{"compound": "amorphous Ti63Nb30Ta7 oxide", "method": "r2SCAN+rVV10", "remark": "a learned potential made the glass", "minimum thermal conductivity at 300 K (Cahill-Pohl model) [W m-1 K-1]": 1.1, "glass-limit thermal conductivity from Cahill's formula for T ≫ Θ_D [W m-1 K-1]": 1.2, "longitudinal sound speed c_L [km s⁻¹]": 5.64, "transverse speed of sound [km s⁻¹]": 2.94}
{"compound": "B2 Mg1 O6 Sn1", "space_group": "R-3", "method": "r²SCAN", "average phonon frequency of the Mg atoms [cm⁻¹]": 306, "average phonon frequency of the Sn atoms [cm⁻¹]": 209, "average phonon frequency of the B atoms [cm⁻¹]": 909, "average phonon frequency of the O atoms [cm⁻¹]": 536}
{"compound": "CuBO2", "space_group": "I-42d", "method": "HSE06", "calculated smallest direct gap [eV]": 3.09, "volumetric mass density [g cm⁻³]": 5.50, "energy above the convex hull of competing phases [meV/atom]": 218}
{"compound": "C1 Hf1 N4 Zr4", "space_group": "I4mm", "system": "sulfur substituting for nitrogen (site 2 of 4), 1 out of 20", "method": "PBEsol", "ΔE_sub [eV]": 2.11}
{"compound": "Be1 Hg2 Te3", "space_group": "Imm2", "system": "light: lamp, lifetime: 1, gap: HSE06, bands: semilocal", "method": "HSE06, with r2SCAN's spin-orbit correction", "calculated bandgap of the PV cell absorber [eV]": 0.73}
{"compound": "Al1 Cr2 Ti1", "space_group": "Fm-3m", "system": "j: 0.35, double counting: fixed, bands: r2scan, kelvin: 600", "method": "r2SCAN+DMFT at 600 K with J = 0.35 eV and a fixed double counting, paramagnetic", "DMFT-calculated electronic gap of the paramagnet [eV]": 0.0, "largest long-time local moment (z component, paramagnetic DMFT) [μ_B]": 0.73, "max. local √⟨m_z²⟩ (DMFT) [μ_B]": 1.97}
{"compound": "D03 triiron aluminide", "method": "LDA", "remark": "doubtful: the run may have ended in a false, metastable or unconverged electronic or spin state", "largest single-site spin moment (m_max) [μ_B]": 2.072, "expt.": "ordered moment 1.5 μB (for Fe)"}
{"compound": "SrBiO2Br", "space_group": "Cmcm", "system": "interstitial H, in the growth that favours it most", "method": "r2SCAN with HSE06 band edges", "formation energy E_f of the defect with charge +1 for a Fermi level at the top of the valence band [eV]": -0.95, "formation energy E_f of the defect with charge 0 for a Fermi level at the top of the valence band [eV]": 2.31, "formation energy E_f of the defect with charge -1 for a Fermi level at the top of the valence band [eV]": 5.27}
{"compound": "Al4 Cu1 Ni15", "space_group": "P4/mmm", "method": "r²SCAN", "Bader partial charge averaged over Ni sites [e]": -0.55, "Bader partial charge averaged over Cu sites [e]": 0.04, "Bader partial charge averaged over Al sites [e]": 2.06}
{"compound": "Ta2 Te4 Ti1", "space_group": "C2/m", "method": "r²SCAN", "Ti-site V_zz [×10²¹ V/m²]": -2.16, "asymmetry parameter of the electric field gradient at Ti": 0.89, "magnitude of the Ti quadrupole coupling constant [MHz]": 12.9, "highest ν_NQR(Ti) [MHz]": 2.54, "Ta-site V_zz [×10²¹ V/m²]": -4.80, "asymmetry parameter of the electric field gradient at Ta": 0.99}
{"compound": "Ga1 Pt1 Rh3", "space_group": "C2/c", "method": "r²SCAN", "resistivity–mean free path product along the worst axis [×10⁻¹⁶ Ω m²]": 17.1}
{"compound": "C16H26Cl4N2O8Pt", "space_group": "P-1", "method": "r2SCAN+SOC", "magnitude of the valence-band spin splitting [meV]": 0.00, "spin-splitting parameter α of the valence band [eV Å]": 0.00, "conduction-band spin splitting [meV]": 0.00, "CB spin-splitting coefficient α [eV Å]": 0.00}
{"compound": "15R-SiC", "space_group": "R3m", "method": "PBEsol", "remark": "without LO-TO splitting", "highest-frequency Γ mode without LO–TO splitting [cm⁻¹]": 923, "expt.": "highest zone-centre phonon 965 cm⁻¹ (15R, Raman)"}
{"compound": "Al1 Cl4 Sb2 Se2", "space_group": "P-1", "method": "r2SCAN+rVV10 shifted to the HSE06 gap", "refractive index n (λ → ∞)": 2.45, "ε_∞": 6.00, "index of refraction n for 589 nm light": 2.81, "zero-frequency electronic birefringence Δn(0)": 0.506, "optical anisotropy Δn (589 nm)": 1.054, "direct absorption onset at α = 1 μm⁻¹ [eV]": 1.85}
{"compound": "Hg1 Na2 Pb1", "space_group": "F-43m", "system": "electron transport", "method": "HSE06+SOC", "Seebeck coefficient (1e+18 cm⁻³ doping, 900 K) [μV/K]": -65, "Seebeck coefficient (1e+19 cm⁻³ doping, 900 K) [μV/K]": -66, "Seebeck coefficient (1e+20 cm⁻³ doping, 900 K) [μV/K]": -70, "Seebeck coefficient (1e+21 cm⁻³ doping, 900 K) [μV/K]": -81}
{"compound": "double perovskite strontium aluminum tantalate", "space_group": "Fm-3m", "system": "at a pressure of 10 GPa", "method": "HSE06+BSE", "lowest direct exciton binding energy [eV]": 0.679, "refractive index at 589 nm including excitonic effects": 2.122}
{"compound": "Al4 Au1 Sc5", "space_group": "P4/mmm", "method": "r²SCAN", "reflectance at 450 nm [%]": 53, "reflectance at 550 nm [%]": 56, "reflectance at 633 nm [%]": 59, "reflectance at 650 nm [%]": 59}
{"compound": "B1 Bi1 Ni2 O10 P2", "space_group": "P21/m", "system": "300 K", "method": "r2SCAN+U", "a-axis phonon thermal conductivity κ_ph [W m-1 K-1]": 3.5, "phonon thermal conductivity along b [W m-1 K-1]": 2.4, "κ_L,c [W m-1 K-1]": 3.5}
{"compound": "V3Ir5", "space_group": "Amm2", "method": "r2SCAN-L", "remark": "doubtful: it includes the strain energy of another functional's geometry", "E_f [eV atom⁻¹]": -0.49}
{"compound": "Cr1 Se3 Sn1", "space_group": "P21/m", "method": "r2SCAN+rVV10", "bulk modulus B [GPa]": 39}
{"compound": "Au1 Cu1 Ga2 S4", "space_group": "I-4", "method": "r²SCAN", "volumetric mass density [g cm⁻³]": 5.53}
{"compound": "Al4 Ba1 O9 Sr2", "space_group": "R-3m", "method": "PBEsol", "lowest zone-centre optic mode frequency (negative when imaginary) [cm⁻¹]": -92.65, "relative permittivity ε_r (electronic contribution, averaged over directions)": 3.887, "static refractive index n(0) averaged over directions": 1.972, "birefringence Δn (n_e − n_o)": 0.012}
{"compound": "Cs2Ag2ThSe4", "space_group": "C2/m", "method": "r2SCAN+rVV10", "average self-force constant of Cs [N/m]": 32, "average self-force constant of Ag [N/m]": 47, "average self-force constant of Th [N/m]": 153, "average self-force constant of Se [N/m]": 86}
{"compound": "C1 Sb7", "space_group": "P321", "method": "r2SCAN+rVV10", "average volume per atom [Å³/atom]": 28.4}